Simulation summary

Calculations on Sr4N2Br [R-3m] with r²SCAN+rVV10 yield an atomic volume of 26.5 A^3/atom.
Calculations on skippenite (Bi2Se2Te) [R-3m] with SCAN+rVV10 yield an atomic volume of 30.6 A^3/atom. In the lab, it shows a volume of 29.43 Å³/atom (diffraction).
Calculations on ordered RbI0.5Cl0.5 [No. 166] with r²SCAN+rVV10 yield an atomic volume of 41.3 A^3/atom.
Calculations on EuAu3(CN)6·3H2O [P63/mcm] with r²SCAN+rVV10 yield an atomic volume of 13.0 A^3/atom. In experiments on it, the volume is 13.95 Å³/atom (296 K, diffraction).
Calculations on ordered Ta0.5Nb0.5Bi [No. 25] (+1% isotropic strain within the (010) plane) with HSE06 yield an atomic volume of 22.6 A^3/atom.
With Stillinger-Weber (force field), we obtain for CdZn3S3Te [No. 156] (under 0.5 GPa pressure) an atomic volume of 23.2 A^3/atom.
Calculations on LaAlTa2O8 [Cmmm] with PBEsol yield an atomic volume of 12.4 A^3/atom.
With r²SCAN+SOC, we obtain for Y2IrAgC [No. 123] an atomic volume of 19.4 A^3/atom.
With PBEsol, we obtain for Ga4N3P [No. 8] an atomic volume of 13.3 A^3/atom.
Calculations on LiLa2RuO6 [No. 12] (-1.2% isotropic strain within the (001) plane) with SevenNet-l3i5 (machine-learned potential) yield an atomic volume of 12.4 A^3/atom. Measurements on unstrained LiLa2RuO6 (P21/c) find a volume of 12.20 Å³/atom (diffraction).
With r²SCAN+U+rVV10, we obtain for Cs2W2O7 (cesium ditungstate) [No. 18] an atomic volume of 16.5 A^3/atom.
Calculations on ErMgNi [No. 189] with r2SCAN yield an atomic volume of 19.3 A^3/atom.
Calculations on TiPtGe [No. 194] with r2SCAN yield an atomic volume of 15.4 A^3/atom.
Calculations on Mg2V2O7 (magnesium pyrovanadate) [No. 15] with r2SCAN yield an atomic volume of 13.3 A^3/atom. In experiments on Mg2V2O7 (P-1), the volume is 12.13 Å³/atom (diffraction).
With TPSS, we obtain for MgLaAgSi2 [No. 119] an atomic volume of 20.3 A^3/atom.
With r²SCAN+U, we obtain for BaW16O42(P2O7)2 [C2/m] an atomic volume of 13.7 A^3/atom. Experimentally, BaW16O42(P2O7)2 (C2/m) has a volume of 13.48 Å³/atom (diffraction).